r²SCAN run on Sr₂MgZn₄Sn₃ in No. 115, (112) facet, ZnSn termination above Sr₂MgZn₂Sn finished: outward relaxation of surface Zn atoms relative to the slab center = -0.32 Å, outward relaxation of surface Sn atoms relative to the slab center = 0.25 Å
r²SCAN+rVV10 and r²SCAN run on Y4AgBiS8 in R3m finished: maximum TSM electromechanical coupling k² = 0.4 %, maximum effective transverse piezoelectric coefficient e_31,f = 0.08 C/m², highest piezoelectric harvester figure of merit = 0.06 GPa
r²SCAN+rVV10 run on V(100) [Im-3m]/ZrRh₃(100) [Pm-3m] finished: ideal work of separation = 5.89 J/m², minimum distance across the interface d_min = 2.37 Å, work function of V minus that of ZrRh₃ = -0.770 eV
r²SCAN run on Nb₂Mn₃Pd in No. 40 finished: EFG tensor eigenvalue V_zz for Nb = -1.99 ×10²¹ V/m², EFG asymmetry parameter η at the Nb site = 0.49, magnitude of the Nb quadrupole coupling constant = 15.4 MHz, highest nuclear quadrupole resonance frequency of niobium = 2.51 MHz, EFG tensor eigenvalue V_zz for Pd = 2.61 ×10²¹ V/m², EFG asymmetry parameter η at the Pd site = 0.01
r²SCAN shifted to the HSE06 gap run on Ca₂ZnN₂ in No. 139 finished: calculated blueshift of the absorption onset from the bandgap = 0.96 eV, lowest photon energy with direct absorption coefficient α_dir ≥ 10 μm⁻¹ = 2.93 eV, absorption coefficient at 589 nm from direct transitions = 0.032 per μm, ideal solar cell efficiency η (thickness L = 0.5 μm, direct absorption) = 6.9 %
r²SCAN+U run on Al₂MoO₆ in No. 60 finished: bulk modulus K = 233 GPa
r²SCAN run on La₄IrPtAg₂ in No. 10 finished: ε″ (interband, 0.5 eV) = 53, ε″ (interband, 0.75 eV) = 43, ε″ (interband, 1 eV) = 35, ε″ (interband, 1.25 eV) = 33, ε″ (interband, 1.5 eV) = 30, ε″ (interband, 2 eV) = 10
MACE-MPA-0 (machine-learned potential) run on CoCrS₂Br₂, two-dimensional structure, uniaxial strain ε_xx = -1%, x ∥ shortest lattice vector finished: strain energy per atom = 0.697 meV/atom, uniaxial stress as force per unit width (positive for tension) = -0.857 N/m
r²SCAN+D3(BJ) run on Ba₂CdSbO₆ in No. 225 finished: E_f = -2.15 eV atom⁻¹
r²SCAN+D4 run on C₄H₅N₃O₂ in No. 1, external pressure of 3 GPa finished: calculated band gap = 2.23 eV
GGA-PBEsol run on Li₂UBr₆ in No. 12, (110) facet, 11.4 Å thick layer finished: valence band maximum below the vacuum level = 5.04 eV
r²SCAN run on Pd4Si in Fdd2 finished: E_f = -0.41 eV atom⁻¹
r²SCAN+U+rVV10 run on MnSnOCl₂ in No. 63 finished: electron effective mass m* (in-plane) = 0.56 mₑ, electron DOS mass m_de = 1.0 mₑ, electron effective density of states (Nc) at 300 K = 2.7e+19 per cm³, energy separation to the next conduction band of the same spin = 0.05 eV, hole effective mass = 1.8 mₑ, in-plane hole mass = 1.6 mₑ
TM run on Ti₆W₅Al in No. 71, +3% uniaxial deformation along [100], cell otherwise fixed finished: N(E) within ~0.4 eV of E_F = 1.134 states/eV per atom
PBE, Reuss's bound, as under hydrostatic pressure run on CuSe₃Br in No. 53 finished: bulk modulus K = 13 GPa
WC run on AlN in Fm-3m, -3.6% biaxial strain in the (001) plane finished: cell volume per atom = 8.0 Å3/atom; vs measured: unstrained AlN (P63mc): volume = 10.43 Å³/atom (diffraction)
r²SCAN run on monoclinic zirconium oxide in No. 14, Ge_Zr-Ta_Zr complex finished: binding energy (isolated defects minus complex) for Ge_Zr¹⁺ + Ta_Zr¹⁺ -> (Ge_Zr–Ta_Zr)²⁺ = -0.09 eV, binding energy (isolated defects minus complex) for Ge_Zr⁰ + Ta_Zr¹⁺ -> (Ge_Zr–Ta_Zr)¹⁺ = 0.20 eV, binding energy (isolated defects minus complex) for Ge_Zr²⁻ + Ta_Zr¹⁺ -> (Ge_Zr–Ta_Zr)¹⁻ = 0.45 eV
r²SCAN+U run on CsCuWO₄ in No. 216 finished: E_f = -1.84 eV atom⁻¹
r²SCAN run on Ca₂Mg₇ in No. 166 finished: lightness (L*) = 90, a* value = 0.00, CIELAB b* = 2, C* value in CIELAB color space = 2
r²SCAN+rVV10 run on Tl₂HgGeTe₄ in No. 121 finished: cell volume per atom = 31.6 Å3/atom; vs measured: volume = 30.85 Å³/atom (175 K, diffraction)
PET-OMAD-S (machine-learned potential) run on Mg₂InSbO₆ in No. 146, -2% [0001] uniaxial strain finished: strain energy per atom = 2.782 meV/atom, applied uniaxial stress (σ > 0 for tension) = -3.842 GPa
r²SCAN+rVV10 run on Cs₂CoS₂ in No. 72 (remark: without LO-TO splitting) finished: highest-frequency Γ mode without LO–TO splitting = 307 cm-1
r²SCAN run on AgTi₂O₅ in No. 63, (010) facet finished: vacuum work function = 7.28 eV
r²SCAN+rVV10 run on amorphous 57.1TiO₂–33SiO₂–9.9La₂O₃ (mol%) (remark: a learned potential made the glass) finished: density = 3.954 g/cm³, elastic modulus (E) = 92.651 GPa, cation coordination number (mean) = 5.350, average bond length = 2.017 Å, ΔE_form = -3.292 eV atom⁻¹